Compound & Symmetry & System & Method & Remark & Result & measured \\
\hline
CdTe(110) grown on GeSe(100) & - & - & r2SCAN+rVV10 & - & work of separation 0.242 J/m²; shortest distance across 3.27 Å; interface dipole -0.238 eV & - \\
Pt5Ag4 & I4/mmm & - & r²SCAN & - & interband ε2 (3 eV) 10; interband ε2 (5 eV) 5.0 & - \\
Na2MgPuTe4 & P2/m & - & r2SCAN+rVV10 & - & mean electron effective mass 5.90 electron masses & - \\
V2MoO8 & Cmm2 & - & r²SCAN & - & volume 13.1 Å³ per atom & volume = 13.18 Å³/atom (diffraction) \\
Nd$_{5}$Ni$_{6}$In$_{11}$ intermetallic & Cmmm & - & r²SCAN & - & volume 21.2 Å³ per atom & - \\
Hf2MoAl & Fm-3m & - & r²SCAN & - & states at the Fermi level per eV per atom of its element (Hf 5d) 0.74; states at the Fermi level per eV per atom of its element (Mo 4d) 0.36; states at the Fermi level per eV per atom of its element (Al 3p) 0.17 & - \\
mercury cadmium telluride (HgCdTe$_{2}$) & Pmn2$_{1}$ & - & r2SCAN with spin–orbit coupling & The undoped crystal's own electrons and holes change the coefficient by 10 μV/K or more up to 10¹⁸ per cm³ at 300 K, up to 10¹⁹ at 600 K and up to 10²⁰ at 900 K, and the second set's often at heavier doping and lower temperature too. Those values, of which some even have their sign reversed, hang on the gap, and on giving electrons and holes the same relaxation time. r2SCAN usually makes a gap too narrow. HSE06 gives these bands a gap of 0.45 eV & undoped Seebeck coefficient (300 K) -178 μV/K; undoped Seebeck coefficient (600 K) -118 μV/K; undoped Seebeck coefficient (900 K) -99 μV/K & - \\
2H-S$_{2}$W & P6$_{3}$/mmc & - & r2SCAN+rVV10 & - & percent change of axes for 1 percent of volume (a) 0.07; percent change of axes for 1 percent of volume (c) 0.86 & - \\
V2GaSn2 & Cmce & - & GGA-PBE & - & net magnetic moment 0.00 μB per atom & - \\
amorphous Zn$_{0.67}$Ge$_{0.28}$Al$_{0.05}$O$_{1.305}$ & - & - & r2SCAN+rVV10 & a learned potential made the glass & harmonic heat capacity (100 K) 0.231 J/(g K); harmonic heat capacity (150 K) 0.330 J/(g K); harmonic heat capacity (200 K) 0.405 J/(g K); harmonic heat capacity (250 K) 0.462 J/(g K); harmonic heat capacity (300 K) 0.505 J/(g K); harmonic heat capacity (400 K) 0.561 J/(g K) & - \\
Ge$_{2}$O$_{8}$TaY & I$\bar{4}$m2 & +1.5% uniaxial strain along [001] & GGA-PBEsol & - & volume 12.0 Å³ per atom & - \\
BaO$_{3}$Se & Pnma & - & r²SCAN & - & mean electron effective mass 2.90 electron masses & - \\
Ni$_{2}$PdPt intermetallic & P4/mmm & - & r2SCAN with spin–orbit coupling & - & orbital moments (spins along c, Ni) 0.067 μB & - \\
tungsten manganese boride (W$_{3}$Mn$_{3}$B$_{4}$) & Amm2 & - & r²SCAN & - & nearest neighbours (B–B) 1.80 Å; nearest neighbours (Mn–B) 2.23 Å; nearest neighbours (W–B) 2.32 Å & - \\
calcium chromium fluoride (CaCrF$_{4}$) & I4/mcm & - & r2SCAN+U & - & highest phonon frequency 573 cm-1; highest longitudinal phonon frequency at gamma 571 cm-1; mean phonon frequency 266 cm-1; Debye temperature of the mean phonon frequency 510 K; widest phonon gap 0 cm-1; zero point energy 49.5 meV/atom & - \\
radium niobium sulfide (Ra$_{3}$Nb$_{2}$S$_{7}$) & I4/mmm & - & r2SCAN+rVV10 & - & states at Fermi level with spin-orbit coupling 0.23 per eV per atom & - \\